Simulation summary

When B$_{2}$KO$_{6}$P [Pna2$_{1}$, orthorhombic] is calculated with r2SCAN+rVV10 (remark: without LO-TO splitting), the highest optical phonon frequency at Γ is 1480 cm-1. We ran r2SCAN+rVV10 on Mg4Fe3O7 [R-3m] (remark: the magnetic order is undecided) and found that its highest magnetic moment on any atom is 3.51 μ_B, its volume magnetization μ$_{0M}$ is 1.06 T, its abs((N_↑ − N_↓)/(N_↑ + N_↓)) at E$_{F}$ is 100 % and its E(lowest non-FM order) − E(FM) is 0.0 meV per magnetic atom. We ran r2SCAN0 on MgHfF6 [Fm-3m] and found that its volume is 15.5 Å³/atom. We ran PBE on Ag$_{2}$AlCo [Fm$\bar{3}$m, cubic] and found that its maximum site-projected spin moment is 1.377 μ_B. We ran r2SCAN on ReSiTa [P$\bar{6}$2m, hexagonal] and found that its modulus of elasticity in shear is 130 GPa and its E is 337 GPa. When hexagonal La$_{2}$O$_{2}$S (+4.5% (0001) biaxial strain) is calculated with PET-OMAD-S+D3(BJ) (machine-learned potential), the volume is 20.0 Å³/atom. In the lab, unstrained La2O2S (P-3m1) shows a volume of 19.70 Å³/atom (diffraction). When ZnO [F-43m] (+1.2% uniaxial strain along [110]) is calculated with PBEsol, the incompressibility is 145 GPa. Measurements on unstrained ZnO (P63mc) find a bulk modulus of 143.6 GPa (ultrasonics). We ran PBEsol on P$_{2}$SrZn$_{2}$ [P$\bar{3}$m1, trigonal] (remark: without LO-TO splitting) and found that its highest optical phonon frequency at Γ is 299 cm-1. Experiment gives P2SrZn2 (P-3m1) a highest zone-centre phonon of 313 cm⁻¹ (film, Raman).